Calculated properties

## Sm2Ti2O5S2 (I4/mmm, no. 139), r2SCAN-optimized structure
TASK results
remark: 4f levels left out
calculated E_gap: 1.47 eV
observed: band gap = 2.13 eV

## Bi25FeO39 (R3, no. 146)
HSE results
calculated E_gap: 3.32 eV

## Ca2ScRuO6 (C2/m)
vdW-DF-C09 results
calculated E_gap: 0.00 eV

## Ra2TeS (R-3m, no. 166)
HSE results
calculated E_gap: 2.59 eV

## RbSnSbTe3 (P2_1/m, no. 11)
HSE results
calculated E_gap: 1.02 eV

## Pt4Cu3 (R3, no. 146), uniaxial strain ∥ [1-100]: -0.5%
WC results
calculated E_gap: 0.00 eV

## RbK3Pd2P2 (Pm, no. 6)
HSE results
calculated E_gap: 0.00 eV

## HfPt2NiGe2 (P-4m2, no. 115)
HSE results
calculated E_gap: 0.00 eV

## wurtzite CdTe (P63mc)
M11-L results
calculated E_gap: 2.02 eV
observed: CdTe (P63mc): band gap = 1.47 eV (film, UV-Vis absorption)

## Ta2W2Co (I4/mmm), on the lattice of Ta2W2Ru
PBEsol+DMFT results
calculated E_gap: 0.00 eV

## Li4Ge9O20 (C2, no. 5)
HSE results
calculated E_gap: 5.10 eV

## Sr2PdPt3As4 (P-4m2, no. 115)
HSE results
calculated E_gap: 0.00 eV

## MgZr2Mo (P4/mmm, no. 123), uniaxial strain ∥ [001]: +2.25%
HSE results
calculated E_gap: 0.00 eV

## KBaGaTeO6 (F-43m, no. 216)
r²SCAN results
calculated E_gap: 0.14 eV

## inverse perovskite Ca3SnO, at a pressure of 1 GPa
r²SCAN50 results
calculated E_gap: 2.39 eV

## MgSbO2F (P21/m), +2% uniaxial strain along [001], other dimensions held
HSE results
calculated E_gap: 4.42 eV

## Ni2CoCl6 (C2/m, no. 12)
HSE results
calculated E_gap: 4.19 eV

## Zn2CdTe3 (Cmc2_1, no. 36), (100) surface plane, 19.7 Å thick film
HISS results
calculated E_gap: 2.63 eV

## Cu2BeGeSe4 (I-4, no. 82)
HSE results
calculated E_gap: 1.36 eV

## wurtzite GaN (P63mc), +3% shear strain between [0001] and [1-100]
LAK results
calculated E_gap: 2.64 eV
observed: unstrained GaN (P63mc): band gap = 3.39 eV (bulk)

## Al2O3 (alumina) (R-3, no. 148)
HSE results
calculated E_gap: 7.87 eV
observed: Al2O3 (hR10, R-3c): band gap = 8.7 eV (ceramic, >99% purity)

## NbSb3(PO4)6 (R3, no. 146)
r²SCAN results
calculated E_gap: 1.80 eV

## luzonite-type In3GaAs4 (P-43m, no. 215)
HSE results
calculated E_gap: 0.58 eV
observed: In3GaAs4 (alloy, F-43m): band gap = 0.57 eV (13 K, photoluminescence)

## Tl4Zn3F10 (I4/mmm, no. 139)
HSE results
calculated E_gap: 4.81 eV

## KScMo2O8 (potassium scandium molybdate) (P-3m1, no. 164)
HSE results
calculated E_gap: 5.19 eV

## Sc2VAsO8 (I-4), +2% uniaxial strain along [001]
HSE results
calculated E_gap: 4.30 eV

## Rh3Ni (I4/mmm, no. 139), (100) surface plane, 3.7 Å thick film
GGA-PBEsol results
calculated E_gap: 0.00 eV

## Na3La2CeS6 (C2/m, no. 12)
HSE results
calculated E_gap: 2.91 eV

## LiTlSr2Br6 (R3, no. 146)
HSE results
calculated E_gap: 4.80 eV

## Ba3ZrNb2O9 (P6_3/mmc, no. 194), start: r²SCAN
GW (G0W0 from r²SCAN) results
calculated E_gap: 1.35 eV

## CdC7H2O6·3H2O (P1, no. 1)
HSE results
calculated E_gap: 4.36 eV

## K2YGaCl6 (R3, no. 146)
HSE results
calculated E_gap: 4.66 eV